Simulation summary

BaCuAl2 in Cmcm by r²SCAN → relative increase in electrical resistivity with temperature at room temperature 0.36 % per K, specific electrical resistance at 77 K 4.5 micro-ohm cm, resistivity of a 8 nm nanowire along the most favorable of the three axes at room temperature 36 micro-ohm cm, current-weighted average electron MFP ⟨ℓ⟩ at room temperature 7.2 nm, Drude scattering time τ at room temperature 10 fs, electronic contribution to the thermal conductivity at room temperature (Wiedemann–Franz law) 27 W/m-K
Al7BN8 in Cm, La on Al's site, site 4b at 0.34 0.24 0.17 by r2SCAN with HSE06 band edges (remark: further charges may be stable) → zero-phonon line for electron capture in charge state +1 3.82 eV, PL peak position for radiative electron capture by the +1 charge state 3.54 eV
trigonal MnCm6Si2S14 in P3, no. 143 by r2SCAN shifted to the HSE06 gap → no(589 nm) 2.75, refractive index at 589 nm for light polarized along c 2.72
C7H5FN3S4 in P-421m by r2SCAN+rVV10 → energy above the ground-state hull 313 meV per atom, energy of cohesion 4.67 eV/atom, density 1.91 g/cm³
orthorhombic Cs2VF6 in Immm, no. 71 by r2SCAN+U → shear modulus G 5.0 GPa, Young modulus 13.7 GPa, Poisson ratio 0.37, density 3.94 g/cm³, bulk modulus of elasticity 17.9 GPa, universal anisotropy index A^U 2.0
SmTe2 in P4/nmm by r2SCAN+rVV10 → DOS at EF with SOC 0.19 per eV per atom
Co2FeSi in Fm-3m by r²SCAN → Co spin moment 1.53 Bohr magnetons; vs experiment: ordered moment 1.2 μB (L2_1 full Heusler, for Co, 300 K, XMCD at L2)
trigonal RaMgAsH in P3m1, no. 156 by DD-r2SCANH → calculated smallest valence-to-conduction band gap at the same k-point 3.297 eV
tetragonal MgV4Ir5 in P4/mmm, no. 123 by r²SCAN → Js 0.14 T, electron spin polarisation at εF 7 %
monoclinic Ba2Y2O5 in C2/m, no. 12, substitutional Na on the Y site by r2SCAN, against HSE06's band edges → depth of the defect's deepest level from the nearer band edge 1.45 eV
CaFeGaO4 in Cmcm, (110) surface, ending in half a plane of Ca over 2 O by r2SCAN+U → E_surf 1.05 J/m²
orthorhombic Ag6Au5Zn in Immm, no. 71 by r²SCAN → occupation n_4d per Ag atom 9.9, band center ε_4d − EF of occupied Ag states -4.77 eV, occupation n_5d per Au atom 9.8, band center ε_5d − EF of occupied Au states -4.41 eV, occupation n_3d per Zn atom 10, band center ε_3d − EF of occupied Zn states -7.70 eV
Tb3Au5Zn6 in Immm, (011) surface by r²SCAN → E_surf 1.13 J/m²
rhombohedral AuOF in R-3, no. 148 by r²SCAN → electric field gradient Vzz at O -11.3 ×10²¹ V/m², electric field gradient asymmetry η at the oxygen nucleus 0.31, size of the O NMR quadrupolar coupling CQ 7.02 MHz, position of the highest-frequency peak in the oxygen NQR spectrum 2.07 MHz, electric field gradient Vzz at F 23.8 ×10²¹ V/m², electric field gradient asymmetry η at the fluorine nucleus 0.04
trigonal BaSrCa2O2S2 in P3m1, no. 156 by GGA-PBEsol (remark: without LO-TO splitting) → highest phonon wavenumber at q = 0 (without LO–TO splitting) 549 cm-1
tetragonal In11S16 in P-4m2, no. 115 by r²SCAN → plasma frequency ωp 1.87 eV, square root of the mean-square Fermi velocity 4.77 ×10⁵ m/s, figure of merit ρ0λ 71.3 ×10⁻¹⁶ Ω m², minimum plasma frequency 1.54 eV, maximum plasma frequency 2.02 eV, product of bulk resistivity and mean free path (ρ0λ) along the optimal axis 63.7 ×10⁻¹⁶ Ω m²
tetragonal Gd2ReO5 in P4/n, no. 85 by r²SCAN → energy above the ground-state hull 0.0 meV per atom, energy of cohesion 6.74 eV/atom, density 9.18 g/cm³, formation energy with SOC -3.009 eV/atom
monoclinic CaAgSbTe3 in P21/m, no. 11 by r2SCAN+rVV10 → elastic modulus c44 12.6 GPa, elastic modulus c55 15.8 GPa, elastic modulus c66 31.0 GPa, elastic modulus c15 -3.1 GPa, elastic modulus c25 -1.0 GPa, elastic modulus c35 -3.3 GPa
tetragonal BaGdCo2O5 in P4/mmm, no. 123 by r2SCAN+U → interband part of Im ε(ω) at a photon energy of 0.5 eV 2.3, interband part of Im ε(ω) at a photon energy of 0.75 eV 2.0, interband part of Im ε(ω) at a photon energy of 1 eV 0.81, interband part of Im ε(ω) at a photon energy of 1.25 eV 0.72, interband part of Im ε(ω) at a photon energy of 1.5 eV 0.84, interband part of Im ε(ω) at a photon energy of 2 eV 0.97
Hf4Co3Ru in I4/mmm by r²SCAN → Hf–Co nearest-neighbor distance 2.75 angstrom, Hf–Ru nearest-neighbor distance 2.77 angstrom
trigonal Cs2Sn(NH2)6 in P-3, no. 147, substitutional Al on the Sn site by r2SCAN+rVV10 with HSE06 band edges → zero-phonon line for electron capture in charge state 0 1.86 eV, structural relaxation energy after a defect of charge 0 captures an electron 1.09 eV, mean phonon energy Eph for capture of an electron by the 0 charge state 62 meV, classical electron capture barrier ΔEb (initial charge 0) 0.14 eV, PL peak position for radiative electron capture by the 0 charge state 0.77 eV, 300 K emission peak width (FWHM) for capture of a CBM electron by the 0 charge state 0.67 eV
orthorhombic KIn(SeO3)2 in Pnma, no. 62 by r²SCAN → highest phonon frequency ω_max 867 cm-1, highest zone-centre LO frequency 867 cm-1, first moment of the normalized phonon density of states 334 cm-1, Debye temperature θD from the average phonon frequency 641 K, largest phonon DOS gap 160 cm-1, energy of zero-point lattice vibrations 62.2 meV per atom
triclinic hafnium titanate in P-1, no. 2 by r²SCAN → elastic modulus c24 29.9 GPa, elastic modulus c25 21.5 GPa, elastic modulus c26 -3.2 GPa, elastic modulus c34 -19.8 GPa, elastic modulus c35 33.3 GPa, elastic modulus c36 -27.2 GPa
cubic Cs3NaAg2Si3Te9 in P213, no. 198 by r2SCAN+rVV10 → volume 38.6 Å^3/atom
orthorhombic Ir2Te3 in Pbcn, no. 60 by r²SCAN (remark: with spin-orbit coupling) → decomposition energy ΔEd (compound minus competing phases) 55 meV per atom
GaB4Sb3P2 in R3m by PET-OMat-S (machine-learned potential) → lowest zone-center optical phonon frequency (negative if imaginary) 25.37 cm-1
cubic Os2HfSi in Fm-3m, no. 225, temperature: 900, bands: hse06, carriers: holes, doping: 19 by r2SCAN's bands fitted to HSE06's (with spin-orbit coupling) → HSE06+SOC band gap of the bands used 0.94 eV
orthorhombic Ba3Ir3In in Cmcm, no. 63 by r²SCAN → ρλ along the worst axis 60.3 ×10⁻¹⁶ Ω m²
CmHCl2 in R3m, at 600 K by r2SCAN+rVV10 → frequency at which the normalised accumulated lattice thermal conductivity reaches 50% 52 cm-1, frequency at which the normalised accumulated lattice thermal conductivity reaches 90% 110 cm-1
tetragonal MgCdSi2P4 in I-4, no. 82, -2.4% (001) biaxial strain by GGA-PBEsol → lowest zone-center optical phonon frequency (negative if imaginary) 78.70 cm-1
Ti3W2Zn in P4/mmm, (110) surface, 9.0 Å film by HSE → calculated band gap Eg 0.00 eV
monoclinic mercury(II) hydroxide nitrate in P21/c, no. 14 by r2SCAN+rVV10 (remark: elastically unstable) → elastic modulus c44 -4.2 GPa, elastic modulus c55 18.8 GPa, elastic modulus c66 12.3 GPa, elastic modulus c15 17.7 GPa, elastic modulus c25 4.4 GPa, elastic modulus c35 10.9 GPa